First-principles data

Within DFT-r2SCAN, tetragonal Hf-Zn-Al compound Hf6ZnAl2 (I4/mmm, No. 139) is found to have a volumetric mass density of 11.02 g/cm3, an energy relative to competing phases of 48 meV per atom, a cohesion energy of 5.45 eV per atom and a DOS at E_F of 0.54 per eV per atom.
monoclinic La-Ni-Pt compound La6NiPt2 (P2_1/c, No. 14) was studied in DFT-r2SCAN, where its net spin magnetisation including spin-orbit coupling equals 0.63 μB per formula unit.
Within DFT-r2SCAN, orthorhombic scandium zirconium ruthenium germanide (Sc2ZrRu3Ge3) (Amm2, No. 38) (remark: metallic, and in good metals electrons carry most of the heat) is found to have a bulk/shear modulus ratio of 1.86, a longitudinal wave velocity of 6.04 km s⁻¹, a shear wave velocity of 3.38 km s⁻¹, a mean sound speed of 3.76 km s⁻¹, a Debye temperature of 442 K and a κ_min of 1.1 W m-1 K-1.
Within DFT-r2SCAN, cubic Sc-Ti-Ni-Ir compound ScTiNiIr (F-43m, No. 216) is found to have a Fermi-level density of states g(E_F) in the presence of SOC of 0.60 per eV per atom and a SOC-corrected cohesive energy of 5.62 eV per atom.
Within DFT-r2SCAN, DyNi2B2 (C2/c) is found to have a ΔH_f of -0.61 eV per atom.
Within DFT-r2SCAN, tetragonal iron rhodium germanide (FeRhGe) (P4/nmm, No. 129) is found to have a bulk modulus B_0 of 188 GPa.
Within r²SCAN+rVV10, Cs2OsCl2F4 (Fmmm) is found to have a magnitude of the Cl quadrupole coupling constant of 33.2 MHz and a highest-frequency Cl NQR line of 16.8 MHz.
Within r²SCAN with HSE06 band edges, Sr at the Ag position (Sr_Ag) in tetragonal AgLaOTe (P4/nmm, No. 129) (remark: further charges may be stable) is found to have a spectral width of the emission at T = 300 K (h⁺ capture, initial q = -1) of 0.33 eV.
Ti5TaO12 (C2/m) was studied in GW (G0W0 from HSE06), where its theoretical SOC-corrected band gap equals 1.00 eV, its VBM splitting between the two spin channels equals 2.91 eV, its magnitude of the conduction-band-edge exchange splitting equals 0.05 eV, its quasiparticle renormalization factor Z at the VBM equals 0.72 and its quasiparticle residue at the bottom of the conduction band equals 0.75.
orthorhombic Zr-Ru-Al compound ZrRuAl (Pnma, No. 62) was studied in DFT-r2SCAN, where its R(450 nm) equals 60 %, its R(550 nm) equals 56 %, its R(633 nm) equals 56 % and its R(650 nm) equals 56 %.
Within HSE06 + SOC, holes in trigonal zirconium tin oxide (ZrSn2O6) (P-31m, No. 162) is found to have a thermopower at 600 K for a doping level of 1e+18 cm⁻³ of 819 μV K⁻¹, a thermopower at 600 K for a doping level of 1e+19 cm⁻³ of 620 μV K⁻¹, a thermopower at 600 K for a doping level of 1e+20 cm⁻³ of 423 μV K⁻¹ and a thermopower at 600 K for a doping level of 1e+21 cm⁻³ of 230 μV K⁻¹.
Within PET-OMat-S (machine-learned potential), a neutral missing Sr atom (v_Sr) in tetragonal strontium copper tin germanide (Sr2Cu4SnGe3) (P-4m2, No. 115) (30-atom cell, from the pure elements) is found to have an energy of formation of 3.29 eV.
La(BH4)3 (Fm-3c) was studied in DFT-r2SCAN, where its E_above_hull equals 0.0 meV per atom, its cohesion energy equals 3.50 eV per atom and its volumetric mass density equals 1.53 g/cm3.
CrVO4-type thallium(III) phosphate was studied in r²SCAN+rVV10, where its average volume per atom equals 12.9 Å^3/atom. Measurements on it find a volume of 12.73 Å³/atom (diffraction).
Within DFT-r2SCAN, tetragonal lanthanum silver bismuth oxide (LaAgBiO) (P4/nmm, No. 129) is found to have a magnitude of the O quadrupole coupling constant of 0.221 MHz and a highest-frequency O NQR line of 0.066 MHz.
LaAlCO (P63mc) was studied in DFT-PBEsol (remark: without LO-TO splitting), where its top zone-centre optical mode equals 737 cm⁻¹.
Within DFT-r2SCAN, rhombohedral Ag-Au-Zn compound AgAu4Zn10 (R-3m, No. 166) is found to have an Ag 4d partial density of states at the Fermi level per eV per Ag atom of 0.031, an Au 5d partial density of states at the Fermi level per eV per Au atom of 0.048 and a Zn 3d partial density of states at the Fermi level per eV per Zn atom of 0.005.
Within r²SCAN+U, Rb2KWF6 (Fm-3m) is found to have an E_above_hull of 10 meV per atom and a volumetric mass density of 4.48 g/cm3.
Within a dielectric-dependent hybrid + SOC, the CaxPb1−xTiO3 (x = 0.5)/NaTaxSb1−xO3 (x = 0.25) heterojunction on LaAlO3(001) (remark: this method failed a lab check: barrier for electrons) is found to have a ΔE_c (NaTa0.25Sb0.75O3 relative to Ca0.5Pb0.5TiO3) of 0.378 eV.
Within r²SCAN+U+rVV10 shifted to the HSE06 gap, triclinic potassium thallium manganese bromide (KTl2MnBr6) (P-1, No. 2) is found to have a n(0) of 2.27, a high-frequency dielectric constant ε_∞ of 5.15, a refractive index at 589 nm of 1.79, a birefringence Δn at long wavelengths of 0.503, a birefringence at 589 nm of 0.432 and a direct-transition absorption onset at α = 1 × 10⁴ cm⁻¹ of 1.09 eV.
tetragonal CdHg4TeSe4 (I-4m2, No. 119) was studied in r²SCAN+rVV10, where its n(Te 5p) per atom summed over filled states equals 4.8, its DOS-weighted average of E − E_F over occupied Te 5p states equals -2.30 eV, its n(Se 4p) per atom summed over filled states equals 5.0 and its DOS-weighted average of E − E_F over occupied Se 4p states equals -2.61 eV.
orthorhombic lanthanum rhodium hydride (LaRhH4) (Immm, No. 71) was studied in DFT-r2SCAN, where its theoretical direct gap E_g^dir equals 0.81 eV.
monoclinic silver tantalate (C2/m, No. 12) was studied in DFT-r2SCAN, where its average volume per atom equals 14.3 Å^3/atom. As measured, AgTaO3 (R3c) has a volume of 12.10 Å³/atom (diffraction).
SrMg4Ir2 (P42/mnm) was studied in DFT-r2SCAN, where its average volume per atom equals 20.7 Å^3/atom.